First-principles data

Na8Li3Au5O8 (#38) was studied in r²SCANh, where its V/N equals 16.0 Å3/atom.
Within PBE, NaLi2AgS2 (Ibam) is found to have a V/N of 19.3 Å3/atom.
zinc-blende gallium phosphide ((001) biaxial strain, ε = +1.6%) was studied in GFN1-xTB (tight binding), where its V/N equals 22.9 Å3/atom. When unstrained GaP (F-43m) is measured, the volume is 20.24 Å³/atom (diffraction).
MnGeO2(OH)2 (#43) was studied in r²SCAN+U, where its V/N equals 8.3 Å3/atom.